Values from experiment

Task: give the experimental result for NbS (NiAs type, P63/mmc, 4 atoms per cell).
Answer: unit cell volume 61.67 Å³, or 15.42 Å³ per atom

Q: What unit cell volume has been measured for C8H10MnN12 (P-1, 31 atoms per cell, 100 K, diffraction)?
A: 322.6 Å³, or 10.41 Å³ per atom.

Q: What unit cell volume has been measured for TiO2 (rutile, P42/mnm, 6 atoms per cell)?
A: 62.48 Å³, or 10.41 Å³ per atom.

Q: What unit cell volume has been measured for Cs2K2TeO5 (P42/mnm, 40 atoms per cell, diffraction)?
A: 805.2 Å³, or 20.13 Å³ per atom.

Q: What unit cell volume has been measured for MnBe2 (MgZn2 type (C14), P63/mmc, 12 atoms per cell)?
A: 107.1 Å³, or 8.92 Å³ per atom.

Q: What unit cell volume has been measured for B2Mo (P6/mmm, Z = 1, diffraction)?
A: 24.81 Å³, or 8.27 Å³ per atom.

Task: give the experimental result for Pb3SO6 (P21/m, Z = 2, diffraction).
Answer: unit cell volume 324.7 Å³, or 16.23 Å³ per atom

Q: What unit cell volume has been measured for TlCuZrS3 (Cmcm, 24 atoms per cell, single crystal, single-crystal X-ray diffraction)?
A: 509.8 Å³, or 21.24 Å³ per atom.

Task: give the experimental result for Be3Al2Si6O18 (beryl, P6/mcc, 58 atoms per cell).
Answer: unit cell volume 674.9 Å³, or 11.64 Å³ per atom

Task: give the experimental result for VZn3 (Pm-3m, 4 atoms per cell, diffraction).
Answer: unit cell volume 56.98 Å³, or 14.24 Å³ per atom

Q: What unit cell volume has been measured for Nd3Si2ClO8 (Pnma, Z = 4, diffraction)?
A: 813.3 Å³, or 14.52 Å³ per atom.

Q: What unit cell volume has been measured for PrNi3 (PuNi3 type, R-3m, hexagonal axes, Z = 9, powder)?
A: 544.9 Å³, or 15.14 Å³ per atom.

Task: give the experimental result for LuBi2ClO4 (P4/mmm, 8 atoms per cell, diffraction).
Answer: unit cell volume 129.4 Å³, or 16.18 Å³ per atom

Task: give the experimental result for H10C3BrNO (P-1, Z = 2, 293 K, diffraction).
Answer: unit cell volume 301.3 Å³, or 9.42 Å³ per atom

Task: give the experimental result for BaCo2P2 (I4/mmm, Z = 2).
Answer: unit cell volume 178.9 Å³, or 17.89 Å³ per atom

Q: What unit cell volume has been measured for GdCuMo2O8 (Pbca, Z = 8, diffraction)?
A: 1461 Å³, or 15.22 Å³ per atom.

Task: give the experimental result for BH5O2F4 (P21/c, 48 atoms per cell, diffraction).
Answer: unit cell volume 451.8 Å³, or 9.41 Å³ per atom

Q: What unit cell volume has been measured for Er (hcp, P63/mmc, 2 atoms per cell, 293 K)?
A: 60.74 Å³, or 30.37 Å³ per atom.

Task: give the experimental result for LiBr (Fm-3m, Z = 4, diffraction).
Answer: unit cell volume 166.5 Å³, or 20.81 Å³ per atom

Q: What unit cell volume has been measured for Ca2Ta2O7 (Fd-3m, Z = 8, diffraction)?
A: 1115 Å³, or 12.67 Å³ per atom.

Task: give the experimental result for C3H6O4NS (P-1, 60 atoms per cell, 100 K, diffraction).
Answer: unit cell volume 577.2 Å³, or 9.62 Å³ per atom

Q: What unit cell volume has been measured for HfSiTe (P4/nmm, Z = 2, diffraction)?
A: 131.1 Å³, or 21.84 Å³ per atom.

Q: What unit cell volume has been measured for TaSiIr (Pnma, Z = 4, diffraction)?
A: 175.6 Å³, or 14.64 Å³ per atom.

Task: give the experimental result for Lu4Rh7Ge6 (U4Re7Si6 type, Im-3m, 34 atoms per cell).
Answer: unit cell volume 560.1 Å³, or 16.47 Å³ per atom